Simulation summary

[an estimate of Ce³⁺'s light (PBEsol ΔSCF and a learned potential's force constants)] monoclinic La2Mo3O12 [#15]: estimated Stokes shift for trivalent cerium = 0.59 eV, est. emission FWHM per band (Ce³⁺ doublet, 300 K) = 349 meV
[an estimate of Ce³⁺'s light (PBEsol ΔSCF and a learned potential's force constants)] K2LiLuH6 [Fm-3m] (remark: in a strongly distorted host): estimated Stokes shift for trivalent cerium = 0.42 eV, est. emission FWHM per band (Ce³⁺ doublet, 300 K) = 379 meV
[an estimate of Ce³⁺'s light (r2SCAN+U ΔSCF and a learned potential's force constants)] tetragonal LaCuOSe [#129]: estimated Stokes shift for trivalent cerium = 0.25 eV, est. emission FWHM per band (Ce³⁺ doublet, 300 K) = 199 meV
[an estimate of Ce³⁺'s light (r2SCAN+U ΔSCF and a learned potential's force constants)] cubic K2LiGdH6 [#225] (remark: in a strongly distorted host): estimated Stokes shift for trivalent cerium = 0.32 eV, est. emission FWHM per band (Ce³⁺ doublet, 300 K) = 326 meV
[an estimate of Ce³⁺'s light (PBEsol ΔSCF and a learned potential's force constants)] rhombohedral K2Y3BO4N2 [#166]: estimated Stokes shift for trivalent cerium = 0.21 eV, est. emission FWHM per band (Ce³⁺ doublet, 300 K) = 205 meV
[an estimate of Ce³⁺'s light (r2SCAN+U ΔSCF and a learned potential's force constants)] NaYO2 [R-3m]: estimated Stokes shift for trivalent cerium = 0.24 eV, est. emission FWHM per band (Ce³⁺ doublet, 300 K) = 208 meV
[an estimate of Ce³⁺'s light (PBEsol ΔSCF and a learned potential's force constants)] rhombohedral Ca6N2Te3 [#167]: estimated Stokes shift for trivalent cerium = 0.63 eV, est. emission FWHM per band (Ce³⁺ doublet, 300 K) = 315 meV
[an estimate of Ce³⁺'s light (r2SCAN+U ΔSCF and a learned potential's force constants)] K3GdI3Br3 [R3]: estimated Stokes shift for trivalent cerium = 0.10 eV, est. emission FWHM per band (Ce³⁺ doublet, 300 K) = 118 meV